Simulation summary

crystal  symmetry  system  theory  remark  result  expt.
intermetallic Ca2Hg  Pnma, No. 62  -  r2SCAN  -  solar-weighted absorptance of a planar surface 34 %; plasmonic figure of merit −ε′/ε″ at 555 nm 0.87; reflectance (555 nm) 67 %; visible light transmittance of a film 10 nm thick 41 %; absolute reflectance anisotropy between polarizations at 555 nm 2 points  -
ThSiI  P-3m1, No. 164  -  r²SCAN+rVV10  -  energy per unit area required to peel a layer from the bulk 15.0 meV Å⁻²  -
GeC  R-3m  +2.4% biaxial strain in the (0001) plane  PBE  -  calculated lowest direct band-gap energy E_dir 1.230 eV  -
KCoF3 (potassium cobalt trifluoride)  P4/mmm, No. 123  -  PBE  -  maximum local magnetic moment 2.49 μB; magnetization 0.00 T; abs((N_↑ − N_↓)/(N_↑ + N_↓)) at E_F 0.0 %  ordered moment 3.33 μB (powder, for Co, neutron diffraction)
B2 RuAl  Pm-3m  -3% biaxial strain in the (001) plane  PBEsol  -  bulk resistivity at room temperature 6.3 micro-ohm cm  unstrained RuAl (Pm-3m): resistivity 14.3 μΩ cm (polycrystal, 300 K, van der Pauw)
KTi2CO2  P-3m1, No. 164  -  r2SCAN  -  density 4.29 g cm⁻³; formation energy with respect to competing phases 48 meV per atom; cohesion energy 6.03 eV atom⁻¹; density of states at the Fermi energy 0.22 per eV per atom  -
LaY2IrI3  P21/m  -  r²SCAN+rVV10  -  average volume per atom 32.8 Å3/atom  -
intermetallic NaTmHg4Tl2  Amm2, No. 38  -  r2SCAN  -  density 11.96 g cm⁻³; formation energy with respect to competing phases 28 meV per atom; density of states at the Fermi energy 0.44 per eV per atom  -
Na3Dy(BO3)2  P212121, No. 19  -  r²SCAN, at 300 K with vibrations  -  V(300 K) from r2SCAN with phonon contributions 12.41 Å3/atom  -
ferruccite (sodium fluoroborate)  -  -  DD-r²SCANH  -  calculated electronic band gap 15.57 eV  -
PbDy2Si2S8  C2/c, No. 15  -  r2SCAN  -  static relative permittivity 18.6  -
Li5Pt2P2 (lithium platinum phosphide)  R-3m, No. 166  -  r2SCAN  -  ΔH_f -0.78 eV atom⁻¹  -
intermetallic MgAg2Ga  Fm-3m, No. 225  -  PBE  -  average volume per atom 17.6 Å3/atom  -
SrAuSeF  Cmme, No. 67  -  G0W0 with spin-orbit coupling  -  calculated electronic band gap 2.00 eV  -
CuKrI  P4/nmm, No. 129  -  r²SCAN+D4  -  lowest optical phonon frequency ω_opt(Γ) -28 cm-1; highest Γ-point phonon frequency including LO–TO splitting 162 cm-1  -
L11 PtCu  -  uniaxial strain ∥ [0001]: +4.5%  PBE  doubtful  near-Fermi-level density of states (DOS, window half-width ≈ 0.2 eV) 0.423 states/eV per atom; uniaxial stress (+ tensile, − compressive) 9.743 GPa  -